crystal & symmetry & case & measured & method & remark & result \\
\hline
Hf2V3Rh & R-3m & - & - & SevenNet-0 (machine-learned potential) & - & bulk modulus 167 GPa \\
Sr5Ga2Al3Sn & No. 187 & - & - & r2SCAN & - & optical dielectric constant (real part, 633 nm) 2.6; imaginary part of the relative permittivity at 633 nm 21 \\
C8H14CaCl2N6O4 & No. 2 & - & - & r²SCAN+SOC & - & bandgap (r2SCAN, SOC included) 4.00 eV \\
BaPt2Ga2 & P4/nmm & - & - & r2SCAN & - & interband imaginary permittivity ε″ at 3 eV 8.2; interband imaginary permittivity ε″ at 5 eV 5.5 \\
kesterite-type CZGeS & - & - & - & r2SCAN & - & powder SHG coefficient 36.9 pm/V; largest nonlinear optical coefficient d with fundamental and second harmonic polarised in the same direction 50.5 pm/V; Miller's delta 0.099 pm/V \\
BaThBr6 & Pmma & interstitial Ba & - & DD-RSH-CAM & further charges may be stable & trap level Et − Ev (+/2+) 4.44 eV; trap depth Ec − Et (+/2+) 0.63 eV \\
Zr2Sn & No. 129 & (100) facet, 4.1 Å film & - & r²SCAN+rVV10 & - & specific surface energy 1.86 J m-2 \\
InBi (indium monobismuthide) & No. 216 & - & InBi (P4/nmm): volume 29.88 Å³/atom (diffraction) & r²SCAN-L & - & volume per atom 39.2 Å^3/atom \\
Tl2PbIn2I6 & No. 12 & - & - & r²SCAN+rVV10 & - & Tl 6s orbital occupancy per atom 2.0; Tl 6s-band center vs. VBM (occupied states) -4.66 eV; Tl 6p orbital occupancy per atom 1.0; Pb 6s orbital occupancy per atom 2.0; Pb 6s-band center vs. VBM (occupied states) -7.69 eV; Pb 6p orbital occupancy per atom 1.6 \\
HfZr3Sb4 & No. 146 & - & - & r2SCAN & - & volume per atom 22.6 Å^3/atom \\
ZrRhPd2 & P4/mmm & - & - & r2SCAN & - & optical dielectric constant (real part, 633 nm) 26; imaginary part of the relative permittivity at 633 nm 31 \\
La5RuAg2 & No. 55 & - & - & r2SCAN & - & Ag 4d orbital occupancy per atom 9.7; occupied Ag 4d band centre relative to EF -5.16 eV \\
RbNiCr2O8 & No. 147 & - & - & r²SCAN+U & - & calculated band gap 0.69 eV \\
Ba3Si4P6 & No. 11 & O_P defect, site 4f at 0.29 0.0 0.18 & - & r²SCAN with HSE06 band edges & - & trap level Et − Ev (0/+) 1.07 eV; trap depth Ec − Et (0/+) 0.01 eV \\
manganocolumbite (manganese(II) niobate) & - & - & - & r²SCAN+U and HSE06 & - & electronic dielectric constant 4.83; lattice contribution to the permittivity ε_latt 17.8; index of refraction (n) 2.20; n_max − n_min 0.109; sub-gap reflectivity R 0.140; electronic polarisability 14.2 Å³ per formula unit \\
La3Mg2Au2Si4 & No. 71 & - & - & r2SCAN & - & lightness in the CIE L*a*b* color space 77; color coordinate a* -1; CIELAB b* (+ yellow, − blue) 1; chroma C* 1 \\
Bi6SnTe10 & No. 166 & - & - & r²SCAN+rVV10 & - & Bi 6s orbital occupancy per atom 2.0; Bi 6s-band center vs. VBM (occupied states) -10.94 eV; Bi 6p orbital occupancy per atom 2.6; Sn 5s orbital occupancy per atom 1.9; Sn 5s-band center vs. VBM (occupied states) -5.94 eV; Sn 5p orbital occupancy per atom 1.9 \\
MgCoAlGeO6 & No. 148 & - & - & r2SCAN & - & magnetic moment 0.00 μB/atom \\
C11b Cr2Al & I4/mmm & +2% uniaxial strain along [100] & - & LDA & - & lowest ω_opt(Γ) (< 0 if imaginary) 228.8 1/cm \\
Na3LiP2O7 & No. 20 & - & - & r2SCAN & - & Vzz at the Li nucleus 0.067 ×10²¹ V/m²; EFG asymmetry (Li) 0.36; magnitude of CQ(Li) 0.065 MHz; highest nuclear quadrupole resonance frequency of lithium 0.033 MHz; Vzz at the P nucleus 6.43 ×10²¹ V/m²; EFG asymmetry (P) 0.11 \\
AgRuF7 & No. 14 & - & - & HSE06 & - & calculated Eg (direct) 2.67 eV \\
full-Heusler Fe2VGa & - & - & - & r2SCAN & - & lattice vibrational free energy at 50 K 40 meV per atom; lattice vibrational free energy at 100 K 38 meV per atom; lattice vibrational free energy at 200 K 26 meV per atom; lattice vibrational free energy at 298 K 3 meV per atom; lattice vibrational free energy at 600 K -108 meV per atom; lattice vibrational free energy at 1000 K -314 meV per atom \\
cubic indium phosphide (110)/monoclinic alumina(100) & - & - & - & r²SCAN+rVV10 with HSE06 band edges & - & ΔEv (InP relative to Al2O3) 2.29 eV; ΔEc (InP relative to Al2O3) -2.96 eV \\
Ba2BiFeS5 & No. 62 & - & volume 26.52 Å³/atom (293 K, diffraction) & RPBE & - & volume per atom 29.1 Å^3/atom \\